* Fm-3m LaMg3(111) on P-3m1 Pd3P2S8(0001): r2SCAN+rVV10 with HSE06 band edges (remark: this method failed a lab check: a barrier's change between two metals on one substrate) electron barrier height 0.50 eV, hole barrier height 2.02 eV
* tetragonal Ti2Mn2IrPtAl2 in P-4m2, no. 115: DFT-r2SCAN titanium electric field gradient (Vzz) -0.41 ×10²¹ V/m², Ti quadrupolar asymmetry parameter ηQ 0.42, magnitude of CQ(Ti) 2.47 MHz, highest Ti NQR frequency 0.519 MHz, aluminum electric field gradient (Vzz) 0.16 ×10²¹ V/m², Al quadrupolar asymmetry parameter ηQ 0.78
* tetragonal ZrTiNbN3 in I4mm, no. 107, neutral Nb_Zr center, 30-atom cell: DFT (LDA) electronic density of states near the Fermi level (within about 0.4 eV) 0.413 states/eV per atom
* monoclinic Y3Ni8Ag in Cm, no. 8: r2SCAN+rVV10 electronic density of states near the Fermi level (within about 0.4 eV) 0.788 states/eV per atom
* Pm-3n Nb3Sn(110) on P21/m HfS3(001): r2SCAN+rVV10 shortest film–substrate distance 2.43 Å, interfacial dipole -0.954 eV
* Al2SiSe in I-42d: DFT-PBEsol hole effective mass (harmonic mean over directions) 0.558 mₑ, Hill shear modulus 31.23 GPa, Young's modulus (Voigt–Reuss–Hill average) 80.43 GPa, C11 89.52 GPa, C12 51.43 GPa
* Mg2CoCuO6 in R3, on the lattice of Mg2IrCuO6: optPBE-vdW electronic density of states near the Fermi level (within about 0.2 eV) 0.765 states/eV per atom, spin polarization near the Fermi level -13.61 %, highest spin moment of any atom 1.177 μB
* orthorhombic Fe3Zn in Cmmm, no. 65: DFT-HSE06 electronic density of states near the Fermi level (within about 0.4 eV) 0.429 states/eV per atom, spin polarization near the Fermi level -51.53 %, highest spin moment of any atom 3.024 μB
* cubic GaP, Zn_Ga–V_P pair: DFT-HSE06 (2+/0) charge transition level above the VBM 0.46 eV, (2+/0) charge transition level below the CBM 1.78 eV, (0/-) charge transition level above the VBM 1.53 eV, (0/-) charge transition level below the CBM 0.70 eV, (-/2-) charge transition level above the VBM 1.70 eV, (-/2-) charge transition level below the CBM 0.54 eV
* tetragonal Hf3TiO8 in I-42m, no. 121: DFT-r2SCAN in-plane (ab) hole effective mass 2.0 mₑ, hole effective mass along c 2.5 mₑ
* tetragonal RhPt12Cu3 in P4/mmm, no. 123: DFT-r2SCAN volume 14.6 Å3/atom
* monoclinic CaMoSiO5 in C2/c, no. 15, (110) surface plane, outermost layer O, subsurface CaSiO, from the bulk band edges: r2SCAN+U surface electron affinity (EA) 5.31 eV
* monoclinic RbK3Zn2Se4 in Cm, no. 8: DFT-PBEsol low-frequency dielectric constant 8.8
* tetragonal Al2CO in P-4m2, no. 115, at 300 K: DFT-r2SCAN phonon frequency below which 50% of the heat is carried for a grain size of 100 nm 231 cm⁻¹, phonon frequency below which 90% of the heat is carried for a grain size of 100 nm 367 cm⁻¹
* tetragonal V3Ge in P4/mmm, no. 123: PET-OMAD-S (machine-learned potential) volume 13.0 Å3/atom; vs experimental value: V3Ge (Pm-3n): volume = 13.55 Å³/atom (diffraction)
* tetragonal Rb2WI2Cl4 in I4/mmm, no. 139: r2SCAN+U+rVV10 shifted to the HSE06 gap long-wavelength limit of the optical refractive index n∞ 1.98, high-frequency dielectric constant 3.91, refractive index at 589 nm 2.09, static electronic birefringence 0.099, double refraction for 589 nm light 0.124, direct absorption onset at α = 1 μm⁻¹ 3.28 eV